First-principles data

Compound & Space group & Theory & Largest single-site spin moment (m$_{max}$) [μB] & experiment \\
\hline
NaMnSb & P4/nmm & DFT (r2SCAN) & 4.402 & ordered moment = 4.08 μB (powder, for Mn, 24 K, neutron diffraction) \\